Computed values

rhombohedral InGaN₂ (R3̄m, no. 166) / GLLB-SC / computed electronic band gap 1.6 eV [measured: In0.5Ga0.5N (alloy, wurtzite, P63mc): band gap 1.75 eV (film, 295 K, optical absorption)]
orthorhombic NaCaSb (Pnma, no. 62) / HSE06 / computed electronic band gap 1.7 eV